Comparing methods with experiment: Curie-Weiss temperature

### PbCl2-type EuCl2
| source | value | notes |
|---|---|---|
| r2SCAN+U | 6.3 K | calculated |
| lab | 0 K | orthorhombic |

### CrCl2 (Pnnm)
| source | value | notes |
|---|---|---|
| r2SCAN+U | -5.1 K | calculated |
| lab | -149 K | magnetic susceptibility |

### VO2 (P21/c)
| source | value | notes |
|---|---|---|
| r2SCAN+U fit to orders | 181 K | calculated |
| lab | -720 K | - |

### α-Fe2O3 (R-3c)
| source | value | notes |
|---|---|---|
| r2SCAN linear response | -1325 K | calculated |
| r2SCAN+U fit to orders | -1040 K | calculated |
| lab | -2000 K | hematite |
| lab | -2940 K | hematite |
| lab | -3000 K | α (haematite), very approximate, Curie-Weiss law poorly obeyed |

### PrMnO3 (Pnma)
| source | value | notes |
|---|---|---|
| r2SCAN+U fit to orders | 615 K | calculated |
| lab | 5 K | antiferromagnetic sample with about 4% Mn4+ |

### MnSb2O6 (P321)
| source | value | notes |
|---|---|---|
| r2SCAN+U | -28 K | calculated |
| lab | -20 K | stable trigonal P321, approximate, fit over 200-300 K, Curie-Weiss fit |

### double perovskite Y2NiMnO6
| source | value | notes |
|---|---|---|
| r2SCAN+U | 161 K | calculated |
| lab | 84 K | by magnetic susceptibility, on a polycrystal |

### antifluorite K2ReBr6
| source | value | notes |
|---|---|---|
| r2SCAN+rVV10 | -125 K | calculated |
| lab | -80 K | - |

### hexagonal CsMnF3 (P63/mmc)
| source | value | notes |
|---|---|---|
| r2SCAN+U | -70 K | calculated |
| lab | -91 K | - |

### defect chalcopyrite MnGa2Se4
| source | value | notes |
|---|---|---|
| r2SCAN linear response | -40 K | calculated |
| r²SCAN | -39 K | calculated |
| lab | -23 K | give or take 2, by magnetic susceptibility, on a powder |

### Y-123 (Ba2YCu3O7)
| source | value | notes |
|---|---|---|
| r²SCAN | -147 K | calculated |
| lab | -38.7 K | Curie-Weiss fit with temperature-independent term, above Tc, magnetic susceptibility fit |